compound; symmetry; case; method; remark; result; experimental value
Ga₄LaCa; P6/mmm; spin-orbit: if heavy; r²SCAN; -; r2SCAN resistivity of a square wire of width 8 nm at 300 K, including any spin-orbit correction 67.3 micro-ohm cm; -
AlZn₂RhSc₄; R3̄m; -; r²SCAN; -; "reflectance (λ = 450 nm) 44 %; reflectance (λ = 550 nm) 49 %; reflectance (λ = 633 nm) 53 %; reflectance (λ = 650 nm) 53 %"; -
C₆H₆BrClKNO₃S; P2₁/c; -; r²SCAN+rVV10; -; "intralayer electron effective mass 2.5 mₑ; electron DOS mass m_de 3.3 mₑ; effective conduction band density of states (300 K) 1.5e+20 cm⁻³; energy of the next conduction band above the lowest one 0.02 eV; DOS effective mass m*_DOS (holes) 22 mₑ; effective density of states in the valence band at 300 K 2.5e+21 cm⁻³"; -
Al₂Co₃Mn; P4/mmm; -; r²SCAN; -; "average on-site IFC (Mn) 201 N/m; average on-site IFC (Co) 183 N/m; average on-site IFC (Al) 175 N/m"; -
Zn₂Rh₄MnHf; P4/mmm; -; r²SCAN; -; "plasma frequency 3.16 eV; root-mean-square Fermi velocity 3.44 ×10⁵ m/s; ρ_0 × λ 18.0 ×10⁻¹⁶ Ω m²; minimum unscreened plasma frequency 2.96 eV; ω_p,max 3.25 eV; ρλ product along the best axis 16.7 ×10⁻¹⁶ Ω m²"; -
CaYAl6; Pmm2; -; r²SCAN; -; "modulus of elasticity in shear 38.8 GPa; elastic modulus 97.1 GPa; Poisson's ratio σ 0.25; crystal density 2.98 g/cm^3; bulk modulus under hydrostatic loading 64.3 GPa; A_U 0.57"; -
Co2B; Pnma; -; SevenNet-l3i5 (machine-learned potential); doubtful: it relaxed to a cell whose proportions differ from the given one's by over 8%; average volume per atom 8.9 Å³/atom; Co2B (I4/mcm): volume = 8.85 Å³/atom (diffraction)
CaSr₂O₃; P3̄m1; at 600 K; r²SCAN; -; "ω at 50% κ_ph accumulation 75 cm^-1; ω at 90% κ_ph accumulation 206 cm^-1"; -
L21 InTiNi₂; -; -; the RPA on formation and cohesion (on r²SCAN's orbitals); from hcp Ti and fcc In; ACFDT-RPA formation energy -0.36 eV/atom; formation enthalpy = -114 kJ/mol (298 K, direct reaction calorimetry)
MnCr₂V; F4̄3m; -; r²SCAN; -; "C11 270 GPa; C12 16.2 GPa; C44 93.1 GPa"; -
CaCuN; P42/mmc; electrons; r²SCAN + spin-orbit coupling; The undoped crystal's own electrons and holes change the coefficient by 10 μV/K or more up to 10¹⁹ per cm³ at 600 K and up to 10²⁰ at 900 K, and the second set's often at heavier doping and lower temperature too. Those values hang on the gap, and on giving electrons and holes the same relaxation time. r2SCAN usually makes a gap too narrow. HSE06 gives these bands a gap of 1.36 eV; "Seebeck coefficient at 900 K and a carrier concentration of 1e+18 cm⁻³ -190 μV K⁻¹; Seebeck coefficient at 900 K and a carrier concentration of 1e+19 cm⁻³ -227 μV K⁻¹; Seebeck coefficient at 900 K and a carrier concentration of 1e+20 cm⁻³ -242 μV K⁻¹; Seebeck coefficient at 900 K and a carrier concentration of 1e+21 cm⁻³ -83 μV K⁻¹"; -
Rh₂Ir; Immm; -; SCAN+rVV10; -; average volume per atom 13.5 Å³/atom; -
ZnAg₂La₆; P3̄m1; -; r²SCAN; -; "reflectance (λ = 450 nm) 60 %; reflectance (λ = 550 nm) 67 %; reflectance (λ = 633 nm) 66 %; reflectance (λ = 650 nm) 66 %"; -
NiHoGe; Pnma; -; r²SCAN; -; average volume per atom 17.3 Å³/atom; -
C₅H₅BF₃NO; P1̄; -; r²SCAN+rVV10; -; "electron effective mass along a direction 8° from [100] 1.8 mₑ; effective mass of electrons at an angle of 8° to the crystallographic c axis 7.7 mₑ; electron effective mass at 7° from the normal to the ac plane 14 mₑ"; -
Fe₄NiZnO₈; R3m; -; r²SCAN+U and HSE06; signs depend on the cell's orientation; "piezoelectric charge coefficient d15 -0.6 pC/N; piezoelectric charge coefficient d22 0.8 pC/N; piezoelectric charge coefficient d31 -0.4 pC/N; piezoelectric charge coefficient d33 1.1 pC/N"; -
Cu₃Ag₃P₂S₈; P1; -; strained cells' stresses (r²SCAN); -; longitudinal modulus M passed to AMSET 102 GPa; -
SnRhCoZr; F4̄3m; -; r²SCAN; -; "number of 5s electrons per tin atom in filled states 1.3; tin 5s band centre (filled states only, Fermi level at zero) -8.86 eV; number of 5p electrons per tin atom in filled states 3.0; tin 5p band centre (filled states only, Fermi level at zero) -3.95 eV"; -
YBi2ScO6; R3; -; r²SCAN shifted to the HSE06 gap; -; "photon energy at which the direct absorption coefficient reaches 1 μm⁻¹ 4.39 eV; calculated absorption threshold measured from the band-gap energy 0.14 eV; photon energy at which the direct absorption coefficient reaches 10 μm⁻¹ 4.46 eV; coefficient of direct absorption for 589 nm light 0.00 per μm; maximum theoretical PV efficiency for a 0.5-micrometer-thick absorber (direct absorption only) 0.0 %"; -
Ni₂AlO₅B; Pbam; -; r²SCAN+U; -; "number of 2p electrons per oxygen atom in filled states 5.1; centroid of the occupied O 2p PDOS (E_VBM = 0) -3.82 eV"; -
AgSbSeS; P4/mmm; -; r²SCAN; -; density of states at the Fermi energy 0.23 per eV per atom; -
C12H16ClN5O2S; P-1; -; r²SCAN+rVV10; -; average volume per atom 9.8 Å³/atom; -
NbAmNaKO₅; P4/nmm; -; r²SCAN shifted to the HSE06 gap; -; "photon energy at which the direct absorption coefficient reaches 1 μm⁻¹ 3.75 eV; calculated absorption threshold measured from the band-gap energy 0.11 eV; photon energy at which the direct absorption coefficient reaches 10 μm⁻¹ 5.20 eV; coefficient of direct absorption for 589 nm light 0.00 per μm; maximum theoretical PV efficiency for a 0.5-micrometer-thick absorber (direct absorption only) 0.3 %"; -
HfBiCa₂O₆; R3; -; r²SCAN; -; "centroid of the Ca-projected phonon DOS 223 cm^-1; centroid of the Bi-projected phonon DOS 127 cm^-1; centroid of the Hf-projected phonon DOS 152 cm^-1; centroid of the O-projected phonon DOS 364 cm^-1"; -
Cd2SbAt; I-42d; -; r²SCAN+rVV10; -; "electric field gradient V_zz at At -1.29 ×10²¹ V/m²; astatine electric field gradient (EFG) asymmetry parameter 0.00"; -
In₂PbNaBr₆; R3; -; r²SCAN+rVV10; -; total magnetic moment per atom 0.00 μB per atom; -
MgMn2Ni9; P4/mmm; -; r²SCAN; -; "reflectance (λ = 450 nm) 59 %; reflectance (λ = 550 nm) 63 %; reflectance (λ = 633 nm) 62 %; reflectance (λ = 650 nm) 60 %"; -
Ra₂AsBr; R3̄m; -; r²SCAN+rVV10; -; "mean Bader charge on radium atoms 1.40 e; mean Bader charge on arsenic atoms -1.92 e; mean Bader charge on bromine atoms -0.87 e"; -
AlInCa₂S₅; Cmc2₁; electrons; r²SCAN + spin-orbit coupling; -; "Seebeck coefficient at 600 K and a carrier concentration of 1e+18 cm⁻³ -647 μV K⁻¹; Seebeck coefficient at 600 K and a carrier concentration of 1e+19 cm⁻³ -448 μV K⁻¹; Seebeck coefficient at 600 K and a carrier concentration of 1e+20 cm⁻³ -253 μV K⁻¹; Seebeck coefficient at 600 K and a carrier concentration of 1e+21 cm⁻³ -84 μV K⁻¹"; -
In₂O₃(110)/Sc₂O₃(110) interface; -; -; r²SCAN+rVV10 with HSE06 band edges; -; "valence-band offset (In₂O₃ minus Sc₂O₃) 0.183 eV; conduction-band offset (In₂O₃ minus Sc₂O₃) -2.90 eV"; -
ScAgP2Se6; P-31c; sheet, 2 layers; r²SCAN+D3(BJ); -; cleaving energy 0.32 J/m^2; -
PtRhCr; C2/m; -; r²SCAN + spin-orbit coupling; -; "MAE per unit volume 2.41 MJ/m³; magneto-crystalline anisotropy energy E_MCA 0.63 meV per magnetic atom"; -